Computed values

[DFT-PBE] cubic ordered Cs0.75Li0.25F (No. 221): ΘD (elastic) = 186.5 K
[r2SCAN+rVV10] hexagonal Gd2Mn2I (No. 187): ΔEf = -0.4 eV/atom
[DFT-PBEsol] rock-salt HfN (Fm-3m), +1% uniaxial strain along [001]: mean atomic volume = 11 A^3/atom [lab value: unstrained HfN (Fm-3m): volume = 11.53 Å³/atom (diffraction)]
[DFT-PBEsol] orthorhombic Pb2BiOF5 (No. 44): mass density = 8.19 g cm⁻³
[r2SCAN, for the best-conducting or the mean polarisation] cubic Li2AuZn (No. 216): lowest plasmon energy (best-conducting or mean polarization) = 4.14 eV
[Boltzmann equation in PET-MAD, on a structure that the potential relaxed and DFT didn't] SrPtO3 (Cmcm), temperature: 300: relative coherence contribution to the lattice thermal conductivity at 300 K (BTE, machine-learned potential) = 1 %, four-phonon scattering fraction for heat-carrying phonons at 300 K (BTE, MLIP) = 5 %, phonon mean-free-path at a normalised accumulated thermal conductivity of 0.5 at 300 K (Peierls–Boltzmann equation, ML interatomic potential) = 59.2 nm
[DFT-r2SCAN] hexagonal TiMoAlC (No. 186): ΔEf = -0.6 eV/atom
[DFT-HSE06] trigonal CsAu3O2 (No. 164): computed E_gap = 3.0 eV
[r2SCAN+rVV10] metastudtite (UO2(O2)·2H2O): ΔEf = -1.7 eV/atom [lab value: formation enthalpy = -436 kcal/mol for UO4(H2O)2 (orthorhombic)]
[DFT-PBEsol] antifluorite Rb2Se (No. 225), under 0.5 GPa pressure: bulk modulus = 18 GPa
[DFT-r2SCAN] monoclinic Ca3(CN2)Te2 (No. 12): net magnetization = 0.0 μB/atom
[DFT-r2SCAN] monoclinic Ni2Cu5 (No. 12), (100) surface plane, film thickness 12.3 Å: vacuum work function = 4.6 eV
[r2SCAN0] RaBa2Cl6 (P-3m1): ΔEf = -3.0 eV/atom
[r2SCAN, of the electrons alone, at long wavelengths] orthorhombic KTaB2O6 (No. 31): optical index n = 1.746, Δn = 0.027
[DFT-r2SCAN] hexagonal MgNi3B2 (No. 180): ΔEf = -0.4 eV/atom
[r2SCAN+rVV10] tetragonal ordered BaMg0.5Cd1.5Bi2 (No. 115): mean atomic volume = 32 A^3/atom
[PBE, from the elastic constants] tetragonal ThIrSi (No. 109): polycrystalline longitudinal sound velocity = 3.99 km s⁻¹, polycrystalline shear wave velocity vs = 1.62 km s⁻¹, θD from the elastic constants Cij = 197 K
[PBEsol with the coupling to phonons] tetragonal Nb2RuH (No. 140): linear specific heat coefficient = 14.22 mJ/(mol K²)
[DFT-r2SCAN] ScCu5 (F-43m): mean atomic volume = 13 A^3/atom
[r2SCAN+rVV10] trigonal NaTaCl6 (No. 163): mean atomic volume = 26 A^3/atom [lab value: NaTaCl6 (P21/c): volume = 26.33 Å³/atom (diffraction)]
[PBEsol, at 300 K with vibrations] rhombohedral CeCo6Ni6B6 (No. 166): mean atomic volume at T = 300 K from the PBEsol functional with lattice vibrations = 9.78 A^3/atom
[DFT-HSE06] trigonal Cs2ThF6 (No. 147): computed E_gap = 8.4 eV
[r2SCAN+rVV10] K2S (P63/mmc): ΔEf = -1.2 eV/atom [lab value: K2S (Fm-3m): formation enthalpy = -380.6 kJ/mol (powder, 298.15 K, National Bureau of Standards selected value from evaluated thermochemical measurements)]
[DFT-PBEsol] tetragonal ordered Nb0.5Ta0.5W (No. 123): elastic stiffness constant C13 = 191.9 GPa, elastic stiffness constant C33 = 400.2 GPa, elastic stiffness constant C44 = 72.17 GPa, Poisson's ratio from the Hill-averaged bulk and shear moduli = 0.355, longitudinal sound speed in the polycrystalline material = 4.788 km s⁻¹, transverse sound velocity vt of the polycrystalline aggregate = 2.272 km s⁻¹
[DFT-PBE] orthorhombic Tc2N (No. 58), ISPIN = 1: mean atomic volume = 12 A^3/atom
[DFT-HSE06] cinnabar (HgS) (No. 152): computed minimum direct energy gap = 2.26 eV [lab value: band gap = 2.0 eV]
[r2SCAN+U] monoclinic KCuVF7 (No. 15): largest altermagnetic splitting between spin-up and spin-down bands = 0.32 eV, average altermagnetic spin splitting = 0.076 eV, E(lowest non-altermagnetic order) − E(lowest altermagnetic order) = 4.8 meV per magnetic atom
[r2SCAN+rVV10] monoclinic CuBiBr2I2 (No. 10) (remark: doubtful): harmonic mean of the directional hole effective masses = 1.133 m_0
[r2SCAN+rVV10] Bi3O2S2Cl (I4mm): mass density = 7.55 g cm⁻³, E_hull (compound itself excluded from the hull) = -1 meV per atom, energy of cohesion = 3.66 eV/atom
[DFT-PBEsol] β-Si3N4, initialized in the P63 phase: computed direct band gap = 4.380 eV [lab value: Si3N4 (c (cubic), Fd-3m): band gap = 4.8 eV]
[r2SCAN+rVV10, averaged at 300 K] AuCrSeS (R3m): ⟨mh*⟩ = 0.57 m_0
[DFT-r2SCAN] tetragonal Mg2RhH2 (No. 139): mass density = 4.44 g cm⁻³, energy of cohesion = 3.07 eV/atom, DOS at the Fermi level = 0.23 per eV per atom